Computed values

r2SCAN meta-GGA run on La₄IrO₇ (C2/m, #12) (remark: the magnetic order is undecided) finished: magnetic moment per atom = 0.01 Bohr magnetons per atom
r2SCAN meta-GGA run on Ca5Ni3 (I4/mcm) finished: ρλ product along the least favorable axis = 39.9 ×10⁻¹⁶ Ω m²
DFT (PBEsol) run on Ni₂InO₄ (I4₁/amd, #141), Mn_Ni defect, sublattice concentration 1/8 finished: cell parameter a = 5.997 Å, lattice constant c = 8.485 Å, ⟨dNN⟩ (dopant site, 6-fold coordination) = 1.916 Å, change in cell volume per atom = 0.945 %
r2SCAN meta-GGA run on BaPdGa (P2₁3, #198) finished: magnetic moment per atom = 0.00 Bohr magnetons per atom
r2SCAN meta-GGA run on tetragonal yttrium oxide fluoride finished: percent a-axis strain at 1% volumetric strain = 0.46, percentage change in lattice constant c for a volume change of 1% = 0.07
PET-OMat-S (machine-learned potential) run on RbSrCaO6I (R3), at 2.5 GPa finished: average volume per atom = 16.1 A^3/atom
r2SCAN meta-GGA run on PbMnPtO₆ (P3̄1c, #163) finished: number of electrons in occupied 6s states per Pb atom = 1.1, mean energy of the filled lead 6s states measured from the valence band edge = -7.59 eV, number of electrons in occupied 6p states per Pb atom = 0.8, mean energy of the filled lead 6p states measured from the valence band edge = -4.82 eV, number of electrons in occupied 3d states per Mn atom = 4.8, mean energy of the filled manganese 3d states measured from the valence band edge = -3.72 eV
r2SCAN meta-GGA run on VW2Cr (P4/mmm) finished: Fermi-level DOS including spin-orbit effects = 0.43 per eV per atom, cohesive energy including spin-orbit coupling = 5.81 eV/atom
DFT (PBEsol) run on CoCN2 (P63/mmc), -3% biaxial strain in the (0001) plane, other dimensions held finished: average DOS within approximately ±0.2 eV of the Fermi level = 0.331 states/eV per atom, strain energy Es = 17.18 meV per atom, avg. in-plane stress (+ = tension) = -11.47 GPa
r2SCAN + spin-orbit coupling run on MgTiRhAl (F4̄3m, #216), mobile electrons (remark: The undoped crystal's own electrons and holes change the coefficient by 10 μV/K or more up to 10¹⁸ per cm³ at 600 K and up to 10¹⁹ at 900 K, and the second set's often at heavier doping and lower temperature too. Those values, of which some even have their sign reversed, hang on the gap, and on giving electrons and holes the same relaxation time. HSE06 gives these bands a gap of 1.11 eV) finished: Seebeck coefficient S at T = 900 K and doping concentration 1e+18 cm⁻³ = 22 μV/K, Seebeck coefficient S at T = 900 K and doping concentration 1e+19 cm⁻³ = -312 μV/K, Seebeck coefficient S at T = 900 K and doping concentration 1e+20 cm⁻³ = -393 μV/K, Seebeck coefficient S at T = 900 K and doping concentration 1e+21 cm⁻³ = -211 μV/K
DFT (PBEsol) run on SeO3 (R-3c) finished: average volume per atom = 9.7 A^3/atom; vs experimental value: SeO3 (P-421c): volume = 15.32 Å³/atom (diffraction)
r2SCAN+rVV10 run on amorphous (TiO₂)₀.₇₁₁(ZrO₂)₀.₂₅₈(La₂O₃)₀.₀₃₁ (remark: a learned potential made the glass) finished: mass per unit volume = 4.498 g/cc, Young's modulus = 115.858 GPa, average number of nearest neighbors per cation = 5.950, mean nearest-neighbour bond distance = 2.036 Å, ΔEf = -3.430 eV/atom
r2SCAN + spin-orbit coupling run on ordered Zr₀.₅Ti₀.₅O₂ (P1, #1), mobile electrons (remark: The electrons are so heavy that they may hop rather than move in bands, which the calculation assumes) finished: Seebeck coefficient S at T = 300 K and doping concentration 1e+18 cm⁻³ = -727 μV/K, Seebeck coefficient S at T = 300 K and doping concentration 1e+19 cm⁻³ = -528 μV/K, Seebeck coefficient S at T = 300 K and doping concentration 1e+20 cm⁻³ = -330 μV/K, Seebeck coefficient S at T = 300 K and doping concentration 1e+21 cm⁻³ = -127 μV/K
r2SCAN with HSE06 band edges run on AgCuAl₂S₄ (I4̄2m, #121), Hᵢ defect finished: (1−/1+) thermodynamic transition level above the valence band edge = 1.22 eV, (1−/1+) thermodynamic transition level below the conduction band edge = 1.36 eV
r2SCAN meta-GGA run on Mn2GeS4 (Pnma), at 300 K finished: third-order force as a percentage of the second-order force for classical thermal displacements = 19, 4ph percentage of the scattering rate of heat-carrying modes = 9, percentage of κ_lat carried by phonon coherences = 13
PET-OMat-S (machine-learned potential) run on PdPt₂Sb₂ (R3̄m, #166), -2% uniaxial strain parallel to [11̄00] finished: minimum optical phonon frequency ω_min at the Γ point (imaginary modes negative) = 60.21 cm^-1
DFT (PBEsol) run on indium(II) sulfide (Pnnm, #58), +0.5% equibiaxial strain in (100) finished: strain energy Es = 0.221 meV per atom, avg. in-plane stress (+ = tension) = 0.309 GPa
vdW-DF-cx run on Ti3RuPt2Fe3Al3 (Imm2) finished: average DOS within approximately ±0.4 eV of the Fermi level = 0.486 states/eV per atom, DOS spin polarization near EF = 15.59 %, maximum atom-resolved spin moment = 0.431 μB
rVV10 run on C₄H₈N₁₀O₈ (P1̄, #2) (remark: doubtful) finished: hole conductivity effective mass (directional harmonic mean) = 5.143 m₀
r2SCAN+rVV10 run on Cs₃BP₂ (C2/c, #15), calculated at 300 K finished: grain-interior phonon thermal conductivity parallel to a at 100 nm grain size = 0.49 W/m-K, lattice contribution to the thermal conductivity along b within one grain of size 100 nm = 0.34 W/m-K, c-axis κph within one 100 nm crystallite = 0.46 W/m-K
r2SCAN meta-GGA run on VMoB₃ (Cmcm, #63) finished: absolute value of eQV_zz/h at the molybdenum nucleus = 1.73 MHz, highest ν_NQR(Mo) = 0.515 MHz
r2SCAN + spin-orbit coupling run on Cu6TaVS8 (P-4m2) (remark: The undoped crystal's own electrons and holes change the coefficient by 10 μV/K or more up to 10¹⁸ per cm³ at 900 K, and the second set's often at heavier doping and lower temperature too. Those values hang on the gap, and on giving electrons and holes the same relaxation time. r2SCAN usually makes a gap too narrow. HSE06 gives these bands a gap of 2.14 eV) finished: 600 K thermoelectric power (TEP) without doping = 666 μV/K, 900 K thermoelectric power (TEP) without doping = 554 μV/K
r2SCAN+rVV10 run on CuZrF6·4H2O (P21/c) (remark: without LO-TO splitting) finished: ω_max(Γ) = 3582 cm^-1
HSE06 hybrid DFT run on PdZr₇W₁₆O₆₄ (R3, #146) finished: calculated energy gap = 3.44 eV